{"formula": "MgZnSi2P4", "sg": "#82", "xc": "DFT (PBEsol)", "directional harmonic mean hole mass ⟨1/m_h*⟩⁻¹ [m_e]": 0.305, "isotropic shear modulus μ (Hill approximation) [GPa]": 41.74, "isotropic Young's modulus in the Voigt–Reuss–Hill (VRH) scheme [GPa]": 107.4, "elastic stiffness coefficient c11 [GPa]": 125.9, "elastic stiffness coefficient c12 [GPa]": 60.78, "elastic stiffness coefficient c13 [GPa]": 67.39}
{"formula": "orthorhombic perovskite GdRhO3", "xc": "DFT (r2SCAN)", "net spin moment [μB per atom]": 0.00}
{"formula": "CuRe2O8", "sg": "#2", "xc": "r²SCAN+rVV10", "formation enthalpy [eV/atom]": -1.54}
{"formula": "La6GeSe5", "sg": "#12", "case": "S_Se center (site 3 of 3), on 1 of 15 sublattice sites", "xc": "hybrid DFT (HSE06)", "density of states within about 0.4 eV of the Fermi energy [states/eV per atom]": 0.386}
{"formula": "CuAu-ordered Ga2AsP", "xc": "DFT (r2SCAN)", "Kurtz–Perry effective second-harmonic generation coefficient d_KP [pm/V]": 54.7, "maximum SHG coefficient d for parallel pump and harmonic polarizations [pm/V]": 74.7, "Miller δ [pm/V]": 0.068}
{"formula": "cristobalite-type PNO", "sg": "#24", "case": "under biaxial strain of -1% in the (010) plane", "xc": "DFT (r2SCAN)", "lowest Γ-point phonon frequency excluding acoustic modes (imaginary reported as negative) [cm⁻¹]": 237.0, "directionally averaged lattice thermal conductivity κ_L at 300 K [W m-1 K-1]": 60.05, "average lattice thermal conductivity of the isotopically pure crystal at 300 K [W m-1 K-1]": 60.12}
{"formula": "LaZn(111) on CaCrO4(110)", "xc": "r²SCAN+rVV10", "shortest interatomic distance across the interface [Å]": 2.12, "interface dipole (ID) [eV]": -2.68}
{"formula": "NbBe2C2", "sg": "#164", "xc": "phonons alone in r²SCAN, at 300 K", "mean free path of conduction electrons at 300 K with the r2SCAN meta-GGA [nm]": 5.0}
{"formula": "K2PuS3", "sg": "#12", "xc": "r²SCAN+rVV10 shifted to the HSE06 gap", "long-wavelength index of refraction": 2.29, "electronic part of the relative permittivity (ε_el)": 5.24, "real part of the complex refractive index at 589 nm": 2.63, "double refraction at long wavelengths": 0.296, "birefringence (λ = 589 nm)": 0.603, "direct optical absorption onset E_onset at 1 μm⁻¹ [eV]": 1.81}
{"formula": "MgCaTe2", "sg": "#123", "xc": "PBEsol+D3", "elastic stiffness coefficient c44 [GPa]": 22.92, "isotropic Poisson ratio (VRH)": 0.237, "longitudinal wave velocity of the polycrystalline aggregate [km s⁻¹]": 4.321, "transverse acoustic velocity v_T in polycrystalline form [km s⁻¹]": 2.537, "elastic Debye temperature θ_D [K]": 274.1}
{"formula": "antifluorite Li2S", "sg": "Fm-3m", "xc": "DFT (r2SCAN)", "remark": "without LO-TO splitting", "maximum zone-center phonon frequency (no LO-TO splitting) [cm⁻¹]": 384, "experimental value": "highest zone-centre phonon 373 cm⁻¹ (powder, Raman spectroscopy)"}
{"formula": "V3Ge0.25Ga0.75", "sg": "#223", "case": "substitutionally disordered alloy", "xc": "DFT (r2SCAN)", "formation enthalpy [eV/atom]": -0.28}
{"formula": "Ti3Ta3Sn2", "sg": "#155", "xc": "DFT (r2SCAN)", "average on-site plus induced spin moment μ_s per Ti [μ_B]": 0.66}
{"formula": "Co3Al9Si", "sg": "P63/mmc", "xc": "DFT (r2SCAN)", "width of the hyperbolic region [eV]": 0.00, "mean imaginary part of the interband dielectric function from 800 to 2500 nm": 53}
{"formula": "Mg3Nb6O11", "sg": "#164", "xc": "r²SCAN+rVV10", "highest AO figure of merit for longitudinal acoustic waves [10⁻¹⁵ s³/kg]": 5.70, "maximum Brillouin figure of merit n⁷p²/(ρv) [10⁻⁹ m² s/kg]": 121, "mean refractive index change per unit pressure [10⁻³ per GPa]": 2.27, "highest photoelastic stress coefficient [per TPa]": 8.07}
{"formula": "CsCmO3", "sg": "#221", "xc": "DFT (r2SCAN)", "reflectivity at 450 nm [%]": 4, "reflectivity at 550 nm [%]": 35, "reflectivity at 633 nm [%]": 55, "reflectivity at 650 nm [%]": 56}